Formula	Space group	System	Method	Remark	Result	lab value
cation-ordered rock-salt lithium orthoniobate	-	$\mathrm{Er_{Li}}$ center	r2SCAN with HSE06 band edges	further charges may be stable; 4f levels left out	(2+/1+) thermodynamic transition level above the valence band edge 4.26 eV; (2+/1+) thermodynamic transition level below the conduction band edge 1.26 eV; (1+/0) thermodynamic transition level above the valence band edge 4.56 eV; donor ionization energy (1+/0) 0.95 eV	-
Hf$_{6}$ZnAl	P4/mmm, No. 123	-	r2SCAN	-	mean Hf Bader volume 19.6 Å³; mean Zn Bader volume 20.7 Å³; mean Al Bader volume 21.3 Å³	-
ZnInGa	-	(001) film, about 12 Å thick (on the ordered crystal's own axes)	PBEsol	doubtful	DOS within ~0.2 eV of E$_{F}$ 0.368 states/eV per atom	-
Li4Mn3Sn2O9	P63cm	-	r2SCAN+U	-	atomic volume 11 Å^3/atom	-
rock-salt GaN	Fm-3m	-	OFR2	-	atomic volume 9 Å^3/atom	GaN (P63mc): volume 11.52 Å³/atom (diffraction)
junction between Si$_{0.15625}$Ge$_{0.84375}$ and Si$_{0.78125}$Ge$_{0.21875}$, coherently strained to (001)-oriented Si	-	-	HSE06 with spin–orbit coupling	-	electron barrier from the first layer into the second layer -0.252 eV; hole barrier from the first layer into the second layer 0.656 eV; calculated band gap of the first layer 0.552 eV; calculated band gap of the second layer 0.956 eV	-
RbTiO(AsO4)	Pna21	-	r2SCAN	-	calculated E$_{g}$^dir 3.61 eV	-
Co$_{3}$MnO$_{8}$	R$\bar{3}$m, No. 166	300 K	r2SCAN+U+rVV10	-	Λ$_{median}$ of heat-carrying phonons 130 nm; median heat-carrier speed 5.0 km/s; median τ of heat-carrying phonons 22 ps	-
Ta2W2S7Te	P3m1	-	r2SCAN+D3(BJ)	doubtful	lattice parameter c 25.25 Å	-
Sr$_{2}$Ca$_{2}$Au$_{3}$	R$\bar{3}$m, No. 166	-	r2SCAN	-	Fermi-level DOS including spin-orbit effects 0.79 per eV per atom	-
hexagonal lanthanum oxide	P$\bar{3}$m1, No. 164	($\mathrm{Al_{La}}$ + $\mathrm{V_{La}}$) complex	r2SCAN	the host may rearrange around Al_La–v_La(0); Al_La–v_La can rearrange into a lower defect; the host may rearrange around v_La(0)	pairing energy (> 0 is attractive) for ($\mathrm{Al_{La}}$–$\mathrm{V_{La}}$)$^{×}$ formed from $\mathrm{Al_{La}}^{×}$ + $\mathrm{V_{La}}^{×}$ 0.46 eV	-
Pnma Ru4Si3(001) on P-3m1 MgBr2(0001)	-	-	r2SCAN+rVV10 with HSE06 band edges	this method failed a lab check: a barrier's change between two metals on one substrate	electron injection barrier 1.52 eV; hole injection barrier 3.94 eV	-